rhombohedral FeCo7 intermetallic (R-3m) | r2SCAN | largest atomic magnetic moment 2.90 μ_B | magnetization 2.04 T | absolute DOS spin polarization at E_F 63 % | energy of the lowest non-ferromagnetic order relative to the ferromagnetic state 77 meV per magnetic atom
orthorhombic Ta3CoB2 (tantalum cobalt boride) (Amm2) | r2SCAN | largest atomic magnetic moment 1.70 μ_B | magnetization 0.00 T | absolute DOS spin polarization at E_F 0.0 % | energy of the lowest non-ferromagnetic order relative to the ferromagnetic state -12 meV per magnetic atom
monoclinic LiMnO2 (lithium manganese oxide) (P21/c) | r2SCAN+U+rVV10 | largest atomic magnetic moment 3.30 μ_B | magnetization 0.00 T | energy of the lowest non-ferromagnetic order relative to the ferromagnetic state -25.4 meV per magnetic atom [experiment: LiMnO2 (Pmmn): ordered moment 3.69 μB (for Mn, at 11 K, by neutron diffraction, on a powder)]
tetragonal FeO5Se (P4/n) | r2SCAN+U | largest atomic magnetic moment 3.61 μ_B | magnetization 0.00 T | absolute DOS spin polarization at E_F 0.0 % | energy of the lowest non-ferromagnetic order relative to the ferromagnetic state -14 meV per magnetic atom
KMnO2 (Pmn21) | PBE0 | largest atomic magnetic moment 3.28 μ_B | magnetization 0.00 T | energy of the lowest non-ferromagnetic order relative to the ferromagnetic state -53 meV per magnetic atom
CoZn (P4/mmm) | r2SCAN | largest atomic magnetic moment 1.49 μ_B | magnetization 0.67 T | absolute DOS spin polarization at E_F 1 % | energy of the lowest non-ferromagnetic order relative to the ferromagnetic state 27 meV per magnetic atom
Ti2MnFeCo4 (P4mm) | r2SCAN | largest atomic magnetic moment 3.47 μ_B | magnetization 1.27 T | absolute DOS spin polarization at E_F 65 % | energy of the lowest non-ferromagnetic order relative to the ferromagnetic state 11 meV per magnetic atom
tetragonal NiCeBN (P4/nmm) | r2SCAN (remark: the magnetic order is undecided) | largest atomic magnetic moment 0.43 μ_B | magnetization 0.00 T | absolute DOS spin polarization at E_F 0.0 % | energy of the lowest non-ferromagnetic order relative to the ferromagnetic state -1 meV per magnetic atom
orthorhombic CaEu3Pt4 intermetallic (Pmm2) | PBE | largest atomic magnetic moment 6.63 μ_B | magnetization 0.00 T | absolute DOS spin polarization at E_F 0.0 %
hexagonal CePd2In intermetallic (P63/mmc) | PBE | largest atomic magnetic moment 0.64 μ_B | magnetization 0.10 T | absolute DOS spin polarization at E_F 62 % | energy of the lowest non-ferromagnetic order relative to the ferromagnetic state 2 meV per magnetic atom [experiment: ordered moment 0.11 μB (for Ce, In NMR and NQR in the antiferromagnetic state)]
tetragonal YHfSi (yttrium hafnium silicide) (I4/mmm) | r2SCAN | largest atomic magnetic moment 0.27 μ_B | magnetization 0.19 T | absolute DOS spin polarization at E_F 10 % | energy of the lowest non-ferromagnetic order relative to the ferromagnetic state 15 meV per magnetic atom
FeThI5Cl (P1) | r2SCAN+U (remark: the magnetic order is undecided) | largest atomic magnetic moment 3.61 μ_B | magnetization 0.00 T | energy of the lowest non-ferromagnetic order relative to the ferromagnetic state 0.0 meV per magnetic atom
orthorhombic TlFeBr3 (thallium iron bromide) (Immm) | r2SCAN | largest atomic magnetic moment 3.54 μ_B | magnetization 0.00 T | energy of the lowest non-ferromagnetic order relative to the ferromagnetic state -18.4 meV per magnetic atom
monoclinic VFeO2F4 (Pc) | PBE | largest atomic magnetic moment 3.83 μ_B | magnetization 0.00 T | energy of the lowest non-ferromagnetic order relative to the ferromagnetic state -190 meV per magnetic atom
monoclinic MoO(OH)2·H2O (Pc) | r2SCAN+U+rVV10 | largest atomic magnetic moment 0.96 μ_B | magnetization 0.00 T | energy of the lowest non-ferromagnetic order relative to the ferromagnetic state -10 meV per magnetic atom
rhombohedral Sr3NiScO6 (strontium nickel scandium oxide) (R-3c) | r2SCAN (remark: the magnetic order is undecided) | largest atomic magnetic moment 0.94 μ_B | magnetization 0.08 T | absolute DOS spin polarization at E_F 100 %
rhombohedral Cs3Cr4O12 (cesium chromium oxide) (R3) | r2SCAN+rVV10 | largest atomic magnetic moment 2.40 μ_B | magnetization 0.00 T | energy of the lowest non-ferromagnetic order relative to the ferromagnetic state -3 meV per magnetic atom
YbPd2 (Fd-3m) | r2SCAN | largest atomic magnetic moment 0.24 μ_B | magnetization 0.00 T | absolute DOS spin polarization at E_F 0.0 % | energy of the lowest non-ferromagnetic order relative to the ferromagnetic state -1 meV per magnetic atom
orthorhombic RbBaCrO4 (rubidium barium chromium oxide) (Ama2) | r2SCAN+U | largest atomic magnetic moment 0.78 μ_B | magnetization 0.09 T | energy of the lowest non-ferromagnetic order relative to the ferromagnetic state 1 meV per magnetic atom
wurtzite CrN (P63mc) | r2SCAN | largest atomic magnetic moment 1.98 μ_B | magnetization 0.00 T | absolute DOS spin polarization at E_F 0.0 % | energy of the lowest non-ferromagnetic order relative to the ferromagnetic state -15 meV per magnetic atom [experiment: CrN (orthorhombic, Pnma): ordered moment 2.4 μB (for Cr)]
rhombohedral Mn2PtTiO6 (manganese platinum titanium oxide) (R3) | r2SCAN+U | largest atomic magnetic moment 4.15 μ_B | magnetization 0.00 T | energy of the lowest non-ferromagnetic order relative to the ferromagnetic state -15.4 meV per magnetic atom
Li3Cr5Te8 (R-3m) | PBE | largest atomic magnetic moment 3.68 μ_B | magnetization 0.53 T | absolute DOS spin polarization at E_F 100 % | energy of the lowest non-ferromagnetic order relative to the ferromagnetic state 35 meV per magnetic atom
Li3FeF6 (Fm-3m) | r2SCAN+U | largest atomic magnetic moment 4.06 μ_B | magnetization 0.00 T | energy of the lowest non-ferromagnetic order relative to the ferromagnetic state -2 meV per magnetic atom
orthorhombic NiCoCl4 (nickel cobalt chloride) (Imma) | r2SCAN+U | largest atomic magnetic moment 2.68 μ_B | magnetization 0.46 T | energy of the lowest non-ferromagnetic order relative to the ferromagnetic state 3 meV per magnetic atom